Computed values

HSE06 run on orthorhombic GeTe (germanium(II) telluride) [Pnma] finished: calculated least direct gap = 0.84 eV
r2SCAN run on hexagonal CsGdPt4Ga2 [P-6m2] finished: density = 10.94 g/cm³, cohesive energy = 4.86 eV/atom, states at Fermi level = 0.41 per eV per atom
PBEsol run on Be3HgTe4 [P-43m] finished: bulk modulus = 55 GPa
r2SCAN+D4 run on CdCl2 [R-3m], sheet, 2 layers finished: cleavage energy = 0.16 J/m2
r2SCAN run on trigonal NaCu2S2 [P-3m1] finished: density = 4.19 g/cm³, energy above competing phases = -12 meV/atom, cohesive energy = 3.60 eV/atom, states at Fermi level = 0.64 per eV per atom
GW (G0W0@PBE) run on zinc-blende aluminium arsenide finished: calculated band gap = 1.94 eV; vs lab value: band gap 2.16 eV (approximate)
HSE06@PBE run on stishovite (silicon(IV) oxide), (001) face, 6.7 Å thick film finished: calculated band gap = 4.29 eV; vs lab value: bulk SiO2 (P42/mnm): optical gap 8.75 eV (single crystal, 290 K, optical absorption threshold)
PBE run on antifluorite diberyllium carbide, +1.6% biaxial (001) strain at constant perpendicular cell length finished: energy relative to the unstrained cell = 5.400 meV/atom, mean in-plane stress, positive in tension = 8.816 GPa
r2SCAN+rVV10 run on CsAgBTe2 [C222] finished: volume = 32.3 Å³/atom
HSE06@PBE run on SiGe3 [R3m], (11-20) surface, 4.0 Å film, hydrogen-capped finished: surface electron affinity = 2.73 eV
PBE run on CoCdO2 [R-3m], on the lattice of CoNiO2 finished: mean distance to the nearest neighbour = 2.060 Å, mean distance from the Cd site to its 6 nearest neighbours = 2.204 Å
PBEsol run on AlB2-type magnesium diboride [P6/mmm], -2.4% isotropic strain within the (11-20) plane finished: lowest optical phonon at the zone centre (negative if imaginary) = 361.2 cm⁻¹, electrons' mean free path at 300 K = 22.50 nm
r2SCAN run on BaRu2B2 [I4/mmm] finished: volume = 18.1 Å³/atom
r2SCAN run on OsReO4 [Cmmm] finished: density = 11.14 g/cm³, cohesive energy = 5.76 eV/atom, states at Fermi level = 0.288 per eV per atom
PBEsol run on tetragonal ordered Ta0.5Nb0.5C [P-4m2] finished: lowest optical phonon at the zone centre (negative if imaginary) = 128.2 cm⁻¹, resistivity from phonons at 300 K (in the basal plane) = 20.19 μΩ cm, resistivity from phonons at 300 K (along c) = 21.50 μΩ cm, electron-phonon coupling constant λ = 0.611, electrons' mean free path at 300 K = 5.543 nm
r2SCAN+rVV10 run on cubic Au3NbTe4 [P-43m] finished: density = 8.29 g/cm³, energy above competing phases = -2 meV/atom, cohesive energy = 3.77 eV/atom
r2SCAN+D4 run on BiAlWO6 [P3] finished: net moment = 0.00 μB/atom
PBE run on orthorhombic CsBaAu2 [Pmmn] finished: density = 7.17 g/cm³, energy above competing phases = 31 meV/atom, cohesive energy = 2.71 eV/atom, states at Fermi level = 0.46 per eV per atom
PBEsol run on hexagonal ThHg3 [P6_3/mmc] finished: rise of the phonon-limited resistivity with temperature at 300 K = 0.34 % per K
r2SCAN+rVV10 run on trigonal Sc2BPS6 [P-3] finished: density = 2.68 g/cm³, cohesive energy = 4.97 eV/atom
PBEsol run on rhombohedral NaLiN2O6 [R-3] finished: static permittivity = 6.2
r2SCAN+rVV10 run on wurtzite InP [P63mc] finished: calculated Kane energy of the transition across the least direct gap = 8.22 eV
HSE06 run on CsCuMoSe4 [I-4] finished: calculated least direct gap = 2.00 eV
r2SCAN run on rhombohedral Ag2MoO3(TeO3) [R3] finished: energy of formation = -1.17 eV/atom